Crystal  Space group  Case  Functional  Remark  Result  experiment
Sc3Pt2Ag3  P-62m  (10-10) surface, 12.5 Å film  HSE06  doubtful: it includes the strain energy of another functional's geometry  surface energy 1.74 J/m²  -
Pt-Zn-Al compound Pt2ZnAl  P21, #4  (10-2) face  r2SCAN+rVV10  -  work function 4.95 eV  -
Sc-Au-Zn compound ScAu2Zn3  P6/mmm, #191  -  r²SCAN  -  colour CIELAB (L*) 75; colour CIELAB (a*) 1; colour CIELAB (b*) 0.00; colour CIELAB (C*) 1  -
palladium thallium arsenide (Pd5TlAs)  P4/mmm, #123  -  PBEsol with spin–orbit coupling  -  resistivity at 300 K (a) 16 μΩ cm; resistivity at 300 K (c) 10 μΩ cm  -
wurtzite AlN  P63mc, #186  Ga_Al–Mg_Al complex  PBE0  -  transition level above valence band (0/-1) 1.08 eV  -
Rb2ZrCl8  C2/m  -  r2SCAN+rVV10  -  mean Bader basin volume (Rb) 29.1 Å³; mean Bader basin volume (Zr) 11.6 Å³; mean Bader basin volume (Cl) 32.9 Å³  -
potassium lithium lead chloride (KLiPbCl4)  P21/m, #11  -  r2SCAN+rVV10  -  hole mass (at 3° from [101]) 1.9 m_e; hole mass (along b) 1.9 m_e; hole mass (at 17° from [10−1]) 5.7 m_e  -
Th4Sb3N4  Amm2  -  r²SCAN  -  volume 23.2 Å³ per atom  -
B2O25S6Zn4  P-3, #147  -  r²SCAN  -  elastic constant (C11) 124 GPa; elastic constant (C12) 19.9 GPa; elastic constant (C13) 47.8 GPa; elastic constant (C33) 126 GPa; elastic constant (C44) 29.7 GPa; elastic constant (C14) 1.2 GPa  -
rubidium thulium oxide (RbTmO2)  R-3m, #166  at T = 600 K  r²SCAN  -  lattice thermal conductivity within one 100 nm grain (a) 4.1 W/(m K); lattice thermal conductivity within one 100 nm grain (b) 4.1 W/(m K); lattice thermal conductivity within one 100 nm grain (c) 1.9 W/(m K)  -
(0001) dolomite C2CaMgO6 surface  -  terminated by half a layer of Ca, with CO3 beneath, from the bulk band edges  HSE06  -  surface ionization energy 7.06 eV  -
CeCl2NdO2  P4mm, #99  -  r2SCAN+U  4f levels left out  energy above hull 0.0 meV/atom; density 5.68 g/cm³; net moment without the 4f moments of Nd 1 μB per formula unit  -
amorphous Hf34.9Al1.9Si1.9O30.6N30.6  -  -  r2SCAN+rVV10  a learned potential made the glass; this method failed its lab check; its conductivities tend to be low  Allen-Feldman thermal conductivity (100 K) 0.393 W/(m K); Allen-Feldman thermal conductivity (150 K) 0.532 W/(m K); Allen-Feldman thermal conductivity (200 K) 0.643 W/(m K); Allen-Feldman thermal conductivity (250 K) 0.728 W/(m K); Allen-Feldman thermal conductivity (400 K) 0.870 W/(m K); Allen-Feldman thermal conductivity (500 K) 0.916 W/(m K)  -
Li-Pt compound Li4Pt  I4/m, #87  -  r²SCAN  -  field gradient Vzz (Li) 0.12 ×10²¹ V/m²; field gradient's asymmetry (Li) 0.55; quadrupole coupling size (Li) 0.112 MHz; highest NQR line (Li) 0.059 MHz  -
silver telluride (AgTe2)  Pnnm, #58  -  r2SCAN+rVV10  -  permittivity at 633 nm (ε1) 5.1; permittivity at 633 nm (ε2) 8.9  -
magnetite (Fe3O4)  -  -  HSE12  -  largest spin moment on one atom 4.084 μB  ordered moment 3.6 μB (single crystal, for Fe, 298 K, B (octahedral) site, possibly 1.2% Ti, room temperature uncertain)
Mg-Pd-Ga compound Mg3Pd2Ga2  R-3m, #166  -  r²SCAN  -  width of hyperbolic range 0.21 eV; mean interband ε2 from 800 to 2500 nm 26  -
Zr-Ru-Pt-In compound ZrRuPtIn  F-43m, #216  -  r²SCAN  -  wavelength (dip in reflectance) 520 nm; reflectance (dip in reflectance) 46 %  -
La3CaAu  Pm-3m  -  PBEsol  -  energy of formation -0.03 eV per atom  -
Na3Li(NO3)4  R32  -  r²SCAN  -  field gradient Vzz (Na) -0.31 ×10²¹ V/m²; field gradient's asymmetry (Na) 0.68; quadrupole coupling size (Na) 0.791 MHz; highest NQR line (Na) 0.425 MHz; field gradient Vzz (Li) -0.029 ×10²¹ V/m²; field gradient's asymmetry (Li) 0.00  -
BrCrSe  P3m1, #156  -  r2SCAN with spin–orbit coupling  -  magnetic anisotropy constant -0.30 MJ/m³; magnetic anisotropy energy -0.13 meV per magnetic atom; spin magnetisation 0.50 T  -
As4SY5  Immm, #71  -  r²SCAN  -  calculated band gap 0.00 eV  -
gamma-Bi2O7Sn2  -  -  r²SCAN  -  mean Bader charge (Bi) 2.00 e; mean Bader charge (Sn) 2.58 e; mean Bader charge (O) -1.31 e  -
yttrium rhodium arsenide (Y2Rh12As7)  P-3, #147  -  r²SCAN  -  volume 15.7 Å³ per atom  -
Cu-Al compound CuAl8  I4/mmm, #139  -  r²SCAN  -  volume 15.4 Å³ per atom  -
BKSe3Tl2  P21/m, #11  -  r2SCAN+rVV10  -  distance to the next valence band 0.42 eV  -
hexagonal H3Sm  P-3c1, #165  -  r²SCAN  -  energy of formation -0.69 eV per atom  -
magnesium zinc sulfide (MgZn3S4)  P-43m, #215  -  HSE06  -  lattice thermal conductivity along a at 300 K by the Boltzmann equation in HSE06 18.59 W/(m K); lattice thermal conductivity along b at 300 K by the Boltzmann equation in HSE06 18.59 W/(m K); lattice thermal conductivity along c at 300 K by the Boltzmann equation in HSE06 18.59 W/(m K); free path beyond which half of the heat is carried at 300 K by the Boltzmann equation in HSE06 243.4 nm; mean lattice thermal conductivity with one isotope of each element at 300 K by the Boltzmann equation in HSE06 19.26 W/(m K); share of the heat-carrying phonons' scattering that is by four-phonon collisions at 300 K by the Boltzmann equation in HSE06 10.2 %  -
amorphous Si47Sr41Ta12 oxynitride with 18% N  -  -  a learned potential  -  density 4.151 g/cm³; number density 66.503 atoms/nm³; mean coordination of the cations 5.370  -
silver oxide (Ag3O)  P-31m, #162  -  HSE12  -  volume 15.5 Å³ per atom  volume 15.16 Å³/atom (diffraction)
columbite CaNb2O6 (110) on a rock-salt KF (100) substrate  -  -  r2SCAN+rVV10 with HSE06 band edges  -  valence offset (film less substrate) 1.36 eV; conduction offset (film less substrate) -1.75 eV  -
Mo3S2Se4  P3m1, #156  V_Se center, growth environment in which the defect forms most readily, lattice site 1b (1/3, 2/3, 0.08)  r2SCAN+rVV10 with HSE06 band edges  further charges may be stable  formation energy with Fermi level in mid gap 1.66 eV  -